PET-MAD-S 1.6 (machine-learned potential) gives ZnBeSi2As4 in I-4 a stiffness matrix element C44 of 66.32 GPa, a Hill-averaged Poisson ratio of 0.216, a longitudinal wave velocity of the polycrystalline aggregate of 5.678 km/s, a transverse sound velocity vt of the polycrystalline aggregate of 3.417 km/s and a θD from elastic constants of 412.9 K.

GGA-PBEsol gives Hg5S4Te in I-4 a stiffness matrix element C44 of 22.38 GPa, a Hill-averaged Poisson ratio of 0.375, a longitudinal wave velocity of the polycrystalline aggregate of 3.112 km/s, a transverse sound velocity vt of the polycrystalline aggregate of 1.393 km/s and a θD from elastic constants of 156.0 K.

PET-OMAD-S (machine-learned potential) predicts that Ag3AuBaMg6 in P-6m2 has a stiffness matrix element C44 of 26.56 GPa, a maximum phonon frequency at Γ (simulation cell) of 257.4 cm⁻¹, an enthalpy of mixing ΔH_mix from the P-6m2 end members BaMg6Ag4 and BaMg6Au4 of -14.41 meV/atom, a Hill-averaged Poisson ratio of 0.309, a longitudinal wave velocity of the polycrystalline aggregate of 3.755 km/s and a transverse sound velocity vt of the polycrystalline aggregate of 1.976 km/s.

PET-OMAD-S (machine-learned potential) predicts that As7BGa5In in R3m has a stiffness matrix element C44 of 31.36 GPa, a Hill-averaged Poisson ratio of 0.274, an empirically predicted hardness HV of 5.395 GPa, a longitudinal wave velocity of the polycrystalline aggregate of 4.633 km/s, a transverse sound velocity vt of the polycrystalline aggregate of 2.583 km/s and a θD from elastic constants of 305.0 K.

r²SCAN predicts that AsAuBaSr in F-43m has a stiffness matrix element C44 of 17.28 GPa, a Hill-averaged Poisson ratio of 0.268, a longitudinal wave velocity of the polycrystalline aggregate of 3.261 km/s, a transverse sound velocity vt of the polycrystalline aggregate of 1.838 km/s and a θD from elastic constants of 196.4 K.

PET-OMAD-S (machine-learned potential) predicts that CdPb4Se5 in R-3m has a stiffness matrix element C44 of 31.06 GPa, a Hill-averaged Poisson ratio of 0.330, a longitudinal wave velocity of the polycrystalline aggregate of 3.074 km/s, a transverse sound velocity vt of the polycrystalline aggregate of 1.550 km/s and a θD from elastic constants of 172.3 K.

PET-MAD-S 1.6 (machine-learned potential) predicts that Pb5SnS5Se in P3m1 has a stiffness matrix element C44 of 41.33 GPa, a Hill-averaged Poisson ratio of 0.290, a longitudinal wave velocity of the polycrystalline aggregate of 3.543 km/s, a transverse sound velocity vt of the polycrystalline aggregate of 1.927 km/s and a θD from elastic constants of 213.6 K.

PET-OMat-S (machine-learned potential) gives CHfSbTi in P63mc a stiffness matrix element C44 of 101.1 GPa, a Hill-averaged Poisson ratio of 0.265, a longitudinal wave velocity of the polycrystalline aggregate of 5.100 km/s, a transverse sound velocity vt of the polycrystalline aggregate of 2.882 km/s and a θD from elastic constants of 376.2 K.

CHGNet 0.3.0 (machine-learned potential) predicts that hexagonal diamond Si in P63/mmc has a stiffness matrix element C44 of 46.73 GPa, a Hill-averaged Poisson ratio of 0.266, an empirically predicted hardness HV of 7.079 GPa, a longitudinal wave velocity of the polycrystalline aggregate of 8.006 km/s, a transverse sound velocity vt of the polycrystalline aggregate of 4.520 km/s and a θD from elastic constants of 548.5 K. As measured, Si (Fd-3m) has a longitudinal speed of sound of 8.99 km/s (single crystal). As measured, Si (cubic, Fd-3m) has a transverse speed of sound of 5.3 km/s. As measured, Si (diamond, Fd-3m) has a Knoop hardness of 1150 kgf/mm² (300 K) and a Debye temperature of 640 K (300 K). As measured, Si (phase not stated) has a Poisson's ratio of 0.22 (single crystal, listed for {111} silicon).

PET-OMAD-S (machine-learned potential) predicts that CdI6K2Sn in R3 has a stiffness matrix element C44 of 7.14 GPa, a Hill-averaged Poisson ratio of 0.355, a longitudinal wave velocity of the polycrystalline aggregate of 2.519 km/s, a transverse sound velocity vt of the polycrystalline aggregate of 1.196 km/s and a θD from elastic constants of 116.3 K.

HSE predicts that A-type Lu2O3 in P-3m1 has a stiffness matrix element C44 of 88.33 GPa, a Hill-averaged Poisson ratio of 0.368, a longitudinal wave velocity of the polycrystalline aggregate of 4.658 km/s, a transverse sound velocity vt of the polycrystalline aggregate of 2.128 km/s and a θD from elastic constants of 305.3 K. In experiments on Lu2O3 (Ia-3), the Poisson's ratio is 0.287 (polycrystal, 95.7% dense, 293 K, sonic resonance). In experiments on Lu2O3 (Mn2O3 type, Ia-3), the longitudinal speed of sound is 5.073 km/s (polycrystal, 293 K, 96% dense, resonance), the transverse speed of sound is 2.772 km/s (polycrystal, 293 K, 96% dense, resonance) and the Debye temperature is 376.1 K (polycrystal, 293 K, from elastic constants, 96% dense).

GGA-PBEsol gives CaGeRh3Sn in P-6m2 a stiffness matrix element C44 of 75.17 GPa, a Hill-averaged Poisson ratio of 0.297, a longitudinal wave velocity of the polycrystalline aggregate of 5.226 km/s, a transverse sound velocity vt of the polycrystalline aggregate of 2.809 km/s and a θD from elastic constants of 355.4 K.

PET-OMAD-S (machine-learned potential) predicts that Cd4HgSe5 in I-4 has a stiffness matrix element C44 of 21.70 GPa, a Hill-averaged Poisson ratio of 0.369, a longitudinal wave velocity of the polycrystalline aggregate of 3.395 km/s, a transverse sound velocity vt of the polycrystalline aggregate of 1.548 km/s and a θD from elastic constants of 170.5 K.

PET-OMAD-S (machine-learned potential) predicts that thiogallate-type Al2CdS4 has a stiffness matrix element C44 of 31.65 GPa, a Hill-averaged Poisson ratio of 0.264, a longitudinal wave velocity of the polycrystalline aggregate of 4.735 km/s, a transverse sound velocity vt of the polycrystalline aggregate of 2.681 km/s and a θD from elastic constants of 316.4 K.

PET-OMAD-S+D3(BJ) (machine-learned potential) predicts that AlCuInLiS4 in I-4 has a stiffness matrix element C44 of 28.55 GPa, a maximum phonon frequency at Γ (simulation cell) of 461.2 cm⁻¹, a Hill-averaged Poisson ratio of 0.344, a longitudinal wave velocity of the polycrystalline aggregate of 5.093 km/s, a transverse sound velocity vt of the polycrystalline aggregate of 2.483 km/s and a θD from elastic constants of 309.7 K.

MACE-MPA-0 (machine-learned potential) predicts that AlRu2SiY in I4mm has a stiffness matrix element C44 of 39.95 GPa, a Hill-averaged Poisson ratio of 0.312, a longitudinal wave velocity of the polycrystalline aggregate of 5.438 km/s, a transverse sound velocity vt of the polycrystalline aggregate of 2.844 km/s and a θD from elastic constants of 363.9 K.

SevenNet-0 (machine-learned potential) predicts that Ti2NiAu in P4mm has a stiffness matrix element C44 of 40.09 GPa, a Hill-averaged Poisson ratio of 0.419, a longitudinal wave velocity of the polycrystalline aggregate of 4.291 km/s, a transverse sound velocity vt of the polycrystalline aggregate of 1.599 km/s and a θD from elastic constants of 217.8 K.

PET-OMat-S (machine-learned potential) predicts that Al3Cu2Ni2 in I4mm has a stiffness matrix element C44 of 103.9 GPa and a Hill-averaged Poisson ratio of 0.339.

HSE predicts that CdHfMg2 in P4/mmm has a stiffness matrix element C44 of 54.28 GPa.

MACE-MPA-0 (machine-learned potential) gives Ba2HfSe4 in I4/mmm a stiffness matrix element C44 of 19.38 GPa, a maximum phonon frequency at Γ (simulation cell) of 260.8 cm⁻¹, a Hill-averaged Poisson ratio of 0.290, a longitudinal wave velocity of the polycrystalline aggregate of 3.735 km/s, a transverse sound velocity vt of the polycrystalline aggregate of 2.031 km/s and a θD from elastic constants of 213.4 K.

EAM (force field) predicts that Ta3Mo2Co in P4/mmm has a stiffness matrix element C44 of 88.72 GPa, a Hill-averaged Poisson ratio of 0.334, a longitudinal wave velocity of the polycrystalline aggregate of 4.623 km/s, a transverse sound velocity vt of the polycrystalline aggregate of 2.306 km/s and a θD from elastic constants of 305.5 K.

SevenNet-l3i5 (machine-learned potential) gives HfTiGe in I4/mmm a stiffness matrix element C44 of 46.47 GPa and a Hill-averaged Poisson ratio of 0.336.

MACE-MPA-0 (machine-learned potential) gives HfZn5Zr4 in P4/mmm a stiffness matrix element C44 of 80.08 GPa, a Hill-averaged Poisson ratio of 0.302, a longitudinal wave velocity of the polycrystalline aggregate of 4.653 km/s, a transverse sound velocity vt of the polycrystalline aggregate of 2.479 km/s and a θD from elastic constants of 312.2 K.

PET-OMat-S (machine-learned potential) predicts that AgCuV3 in I4mm has a stiffness matrix element C44 of 41.59 GPa, a Hill-averaged Poisson ratio of 0.362, a longitudinal wave velocity of the polycrystalline aggregate of 5.165 km/s, a transverse sound velocity vt of the polycrystalline aggregate of 2.400 km/s and a θD from elastic constants of 333.8 K.

GGA-PBEsol predicts that Bi2GeMg in I-42d has a stiffness matrix element C44 of 15.58 GPa, a Hill-averaged Poisson ratio of 0.356, a longitudinal wave velocity of the polycrystalline aggregate of 2.872 km/s, a transverse sound velocity vt of the polycrystalline aggregate of 1.357 km/s and a θD from elastic constants of 140.2 K.

PET-OMAD-S (machine-learned potential) gives Ir5ScTi4 in P4/mmm a stiffness matrix element C44 of 81.55 GPa, a Hill-averaged Poisson ratio of 0.329, a longitudinal wave velocity of the polycrystalline aggregate of 4.859 km/s, a transverse sound velocity vt of the polycrystalline aggregate of 2.456 km/s and a θD from elastic constants of 332.8 K.

PET-OMat-S (machine-learned potential) gives Ge2Mo2W in P4/mbm (fixed Ti2WGe2 cell) a stiffness matrix element C44 of 88.01 GPa, a Hill-averaged Poisson ratio of 0.378, a longitudinal wave velocity of the polycrystalline aggregate of 4.696 km/s, a transverse sound velocity vt of the polycrystalline aggregate of 2.081 km/s and a θD from elastic constants of 279.1 K.

GGA-PBEsol gives Cl3CoK in P63/mmc a stiffness matrix element C44 of -1.73 GPa and a max. atomic spin moment ms of 2.449 μB.

PET-OMat-S (machine-learned potential) predicts that Mg2Mn5STe6 in R3m (remark: not the ground state) has a stiffness matrix element C44 of 9.49 GPa, a Hill-averaged Poisson ratio of 0.364, a longitudinal wave velocity of the polycrystalline aggregate of 3.521 km/s, a transverse sound velocity vt of the polycrystalline aggregate of 1.629 km/s and a θD from elastic constants of 173.4 K.

PET-OMat-S (machine-learned potential) gives AlTa2W2 in I4/mmm a stiffness matrix element C44 of 84.57 GPa, a Hill-averaged Poisson ratio of 0.333, a longitudinal wave velocity of the polycrystalline aggregate of 4.608 km/s, a transverse sound velocity vt of the polycrystalline aggregate of 2.305 km/s and a θD from elastic constants of 300.5 K.

MACE-MPA-0 (machine-learned potential) gives B2Ga5P4Sb3 in R3m a stiffness matrix element C44 of 30.73 GPa, a Hill-averaged Poisson ratio of 0.295, an empirically predicted hardness HV of 5.261 GPa, a longitudinal wave velocity of the polycrystalline aggregate of 5.002 km/s, a transverse sound velocity vt of the polycrystalline aggregate of 2.698 km/s and a θD from elastic constants of 323.5 K.

MACE-MPA-0 (machine-learned potential) predicts that V2Ru in P-3m1 has a stiffness matrix element C44 of 104.0 GPa, a Hill-averaged Poisson ratio of 0.330, a longitudinal wave velocity of the polycrystalline aggregate of 6.700 km/s, a transverse sound velocity vt of the polycrystalline aggregate of 3.375 km/s and a θD from elastic constants of 472.6 K.